HSE06 hybrid DFT gives BaI4O12Pd [P1] a calculated electronic band gap of 3.86 eV. Experimentally, it has a band gap of 1.97 eV (UV-vis diffuse reflectance).

HSE12s+SOC gives YAuPb [P63/mmc] a calculated electronic band gap of 0.00 eV.

HSE06 hybrid DFT gives 6H-perovskite Ba3NaO9Ru2 a calculated electronic band gap of 0.00 eV.

HSEsol predicts that Nb5Ag [Cmmm] (-1.5% uniaxial strain along [100]) has a calculated electronic band gap of 0.00 eV.

HSE06 hybrid DFT gives Bi2HfRu2Zr [P-4m2] a calculated electronic band gap of 0.00 eV.

HSE06 hybrid DFT gives kesterite Ag2S4SiZn a calculated electronic band gap of 2.88 eV. In the lab, Ag2S4SiZn (Pc) shows an optical gap of 3.28 eV (at an unstated temperature, by diffuse reflectance spectroscopy).

DFT (PBEsol) predicts that Mn2Nb5Ta5 [Pmm2] (Pmm2 ordered phase, 41% dissimilar pairs) has a calculated electronic band gap of 0.00 eV.

HSE06 hybrid DFT gives AsBr6CuK2 [Fm-3m] a calculated electronic band gap of 0.92 eV.

MS-B86bl predicts that AlAu2CuTe4 [Aem2] has a calculated electronic band gap of 0.00 eV.

HSE06 hybrid DFT gives Ca3O6W [P21/c] a calculated electronic band gap of 4.70 eV. In the lab, Ca3O6W (P21/c) shows a band gap of 3.6 eV (powder, diffuse reflectance).

HSE06+D3 predicts that MgO3Zn2 [Cmc21] has a calculated electronic band gap of 3.50 eV. Experiment gives MgO3Zn2 (alloy, P63mc) a band gap of 3.99 eV (film, optical transmission).

HSE06 hybrid DFT gives C3H8BrNPd [P21/c] a calculated electronic band gap of 4.35 eV.